Formula & Space group & Functional & Remark & Result & experiment \\
\hline
YCoB$_5$O$_{10}$ & P2$_1$/c & r²SCAN+U & - & normalized volume derivative of the magnetic moment, (V/M)(dM/dV) -0.02; bulk modulus B 159 GPa & - \\
lacunar spinel GaMo$_4$Se$_8$ & - & DFT-r2SCAN & - & normalized volume derivative of the magnetic moment, (V/M)(dM/dV) 0.59; bulk modulus B 83.4 GPa & - \\
Co$_6$O$_5$F$_7$ & P1 & r²SCAN+U & - & normalized volume derivative of the magnetic moment, (V/M)(dM/dV) 0.43; bulk modulus B 149 GPa & - \\
MoMnIr6 & P4/mmm & DFT-r2SCAN & - & normalized volume derivative of the magnetic moment, (V/M)(dM/dV) 0.72; bulk modulus B 322 GPa & - \\
FeSiF6 & P-1 & r²SCAN+U & - & normalized volume derivative of the magnetic moment, (V/M)(dM/dV) 0.00; bulk modulus B 29.7 GPa & - \\
Sc$_3$Mg$_2$Ag & P4/mmm & DFT-r2SCAN & - & normalized volume derivative of the magnetic moment, (V/M)(dM/dV) 2.56; bulk modulus B 59.4 GPa & - \\
tetragonal Ni$_{2}$FeMgC & P4/mmm & DFT-r2SCAN & - & normalized volume derivative of the magnetic moment, (V/M)(dM/dV) 1.54 & - \\
Ti$_3$Nb$_2$ & I4/mmm & DFT-r2SCAN & - & normalized volume derivative of the magnetic moment, (V/M)(dM/dV) 2.91; bulk modulus B 114 GPa & Ti3Nb2 (alloy, Im-3m): bulk modulus 127 GPa (ultrasonic pulse-echo) \\
AgNi$_3$O$_2$F$_6$ & P$\bar{3}$m1 & r²SCAN+U & - & normalized volume derivative of the magnetic moment, (V/M)(dM/dV) -0.51; bulk modulus B 58.4 GPa & - \\
LaRu$_2$P & Cmcm & DFT-r2SCAN & - & normalized volume derivative of the magnetic moment, (V/M)(dM/dV) 6.32; bulk modulus B 149 GPa & - \\
CrP$_4$ & Cc & DFT-r2SCAN & - & normalized volume derivative of the magnetic moment, (V/M)(dM/dV) 2.86; bulk modulus B 91.4 GPa & CrP4 (C2/c): bulk modulus 132.3 GPa (powder, X-ray diffraction in a diamond anvil cell) \\
Ba$_3$YIr$_2$O$_9$ & P$\bar{3}$m1 & DFT-r2SCAN & - & normalized volume derivative of the magnetic moment, (V/M)(dM/dV) 0.08; bulk modulus B 162 GPa & - \\
CaMn$_4$O$_6$ & P2$_1$ & r²SCAN+U & - & normalized volume derivative of the magnetic moment, (V/M)(dM/dV) 0.14; bulk modulus B 131 GPa & - \\
CrTi$_2$Se$_4$ & C2/m & DFT-r2SCAN & - & normalized volume derivative of the magnetic moment, (V/M)(dM/dV) 0.28; bulk modulus B 65.8 GPa & - \\
HfFe$_2$P$_2$ & P$\bar{3}$m1 & DFT-r2SCAN & - & normalized volume derivative of the magnetic moment, (V/M)(dM/dV) 2.51; bulk modulus B 127 GPa & - \\
YbCuGe & P6$_3$/mmc & DFT-r2SCAN & - & normalized volume derivative of the magnetic moment, (V/M)(dM/dV) -0.97; bulk modulus B 60.0 GPa & - \\
Mo$_4$MnSiB$_2$ & I4/mcm & DFT-r2SCAN & - & normalized volume derivative of the magnetic moment, (V/M)(dM/dV) 1.58; bulk modulus B 265 GPa & - \\
Nb$_3$Mo$_2$Fe & Cmmm & DFT-r2SCAN & - & normalized volume derivative of the magnetic moment, (V/M)(dM/dV) 2.58; bulk modulus B 199 GPa & - \\
Cu$_3$Ni$_3$S$_8$ & R$\bar{3}$m & DFT-r2SCAN & - & normalized volume derivative of the magnetic moment, (V/M)(dM/dV) 1.58; bulk modulus B 107 GPa & - \\
CeCo9Ge4 & I4/mcm & DFT-r2SCAN & - & normalized volume derivative of the magnetic moment, (V/M)(dM/dV) 1.26; bulk modulus B 155 GPa & - \\
ErCr4Al8 & I4/mmm & DFT-r2SCAN & 4f moments left out & normalized volume derivative of the magnetic moment, (V/M)(dM/dV) 1.02; bulk modulus B 97.8 GPa & - \\
TiRhIn$_5$ & P4/mmm & DFT-r2SCAN & - & normalized volume derivative of the magnetic moment, (V/M)(dM/dV) 3.95; bulk modulus B 88.2 GPa & - \\
Mn$_5$C$_2$ & C2/c & DFT-r2SCAN & - & normalized volume derivative of the magnetic moment, (V/M)(dM/dV) 1.11; bulk modulus B 137 GPa & - \\
Co$_6$NiPt & C2/m & DFT-r2SCAN & - & normalized volume derivative of the magnetic moment, (V/M)(dM/dV) 0.46; bulk modulus B 210 GPa & - \\